Measured properties

formula, source, unit cell volume [Å³]
"CaZnAsHO5 (P212121, Z = 4, diffraction)", measured, 403